Within r²SCAN, trirutile ZnTa2O6 (+3% strain along the [001] axis, no transverse cell relaxation) (remark: without LO-TO splitting) is found to have a highest Γ-point phonon frequency of 870 cm^-1.

Within r2SCAN+U, La2MnCrO6 (space group P-1, triclinic) is found to have a hydrostatic pressure coefficient of the energy gap of -16.9 meV/GPa, a calculated ∂E_g/∂(ln V) of 2.79 eV, a calculated change in the smallest direct energy gap per unit volumetric strain of 2.33 eV, a volume scaling exponent of the magnetic moment of 0.27 and a modulus of hydrostatic compression of 165 GPa.

Experiment gives Sr5Nb4O15 (P-3c1) a volume of 13.30 Å³/atom (293 K, diffraction). Within r2SCAN+rVV10, Sr5Nb4O15 (space group P-3m1, trigonal) is found to have a mean atomic volume of 13.2 Å^3/atom.

Within HSE, Ag3AsS4 (space group I-42m) is found to have a calculated E_g of 1.56 eV.

Within r²SCAN, SrCeN2 (space group R-3m, rhombohedral) (evaluated at temperature T = 300 K) is found to have a lattice thermal conductivity (κ_l) along [100] of 7.0 W m-1 K-1, a lattice thermal conductivity along [010] of 7.0 W m-1 K-1 and a phonon thermal conductivity parallel to c of 5.3 W m-1 K-1.

Within r²SCAN, Mg2CrIr5B2 (space group P4/mbm) (remark: metallic, and in good metals electrons carry most of the heat) is found to have a bulk/shear modulus ratio of 1.97, a longitudinal sound velocity of 5.29 km/s, a sound velocity v_T (shear mode) of 2.91 km/s, a v_m of 3.24 km/s, a Debye characteristic temperature of 411 K and a glass limit of κ_lat of 1.1 W m-1 K-1.

Within r²SCAN, Li2CaNpS4 (space group I-4m2) is found to have a ΔE_hull of 16 meV per atom, an energy of cohesion of 4.56 eV atom⁻¹ and a density ρ of 4.14 g/cm³.

CaMg2Cu2Sn2 (space group R-3m, rhombohedral) was studied in r²SCAN, where its volume-specific absorption cross-section σ_abs/V of a small sphere in H₂O (400–700 nm) equals 8.7 μm²/μm³ and its volume-specific absorption cross-section σ_abs/V of a small sphere in H₂O (700–1350 nm) equals 5.1 μm²/μm³.

Within r²SCAN, the 119Sn Mössbauer spectrum of Sr6Pt11Sn12 (space group Ibam) is found to have an average isomer shift relative to CaSnO3 or SnO2 of 1.79 mm/s.

columbite CoNb2O6(100) surface (a half layer of Co termination above O) was studied in r2SCAN+U, where its local moment on the cobalt atoms nearest the surface equals 2.39 μB.

ordered In0.4Ga0.6P0.8As0.2 (space group Cm, monoclinic) (uniaxially strained by -2% along [100]) was studied in GGA-PBEsol, where its strain energy equals 3.648 meV per atom and its uniaxial tensile stress (negative in compression) equals -2.515 GPa.

ordered CdBeSe0.5Te1.5 (space group P3m1, trigonal) was studied in PET-OMat-S (machine-learned potential), where its lowest zone-centre optic mode frequency (negative when imaginary) equals 28.47 cm^-1.

When HgF (I4/mmm) is measured, a = 3.66, c = 10.9 Å (calomel type (D3_1)). HgF (space group I4/mmm, tetragonal) was studied in LAK, where its a-axis length equals 3.728 Å and its c equals 11.098 Å.

Within r2SCAN + spin-orbit coupling, TlYSe2 (space group P63/mmc) is found to have a hole-band spin splitting of 0.00 meV, a valence-band spin-splitting constant of 0.00 eV Å, a conduction-electron spin splitting of 0.00 meV and a linear spin-splitting coefficient of the conduction band of 0.00 eV Å.

Pt2VO6 (space group P42/mnm, tetragonal) (temperature: 300) was studied in Boltzmann equation in PET-OMat, on a structure that the potential relaxed and DFT didn't (remark: without scattering by spins), where its isotropic average of the lattice thermal conductivity κ_l at 300 K from MLP-based BTE calculations equals 35.03 W m-1 K-1, its phonon thermal conductivity in the direction of highest conductivity at 300 K from Boltzmann transport calculations with an ML potential equals 39.20 W m-1 K-1, its Boltzmann-transport lattice thermal conductivity κ_l along the poorest-conducting direction at 300 K from a machine-learned force field equals 32.95 W m-1 K-1, its max/min LTC anisotropy at 300 K (MLIP-BTE) equals 1.19, its mean lattice contribution to the thermal conductivity at 300 K with all elements monoisotopic (Boltzmann equation, machine-learnt potential) equals 35.41 W m-1 K-1 and its κ_ph(300 K) along a from Boltzmann transport with a machine-learned force field equals 32.95 W m-1 K-1.

Within r2SCAN+U, Ruddlesden–Popper Sr3V2O7 (space group I4/mmm) is found to have a net spin moment of 0.00 μB per atom.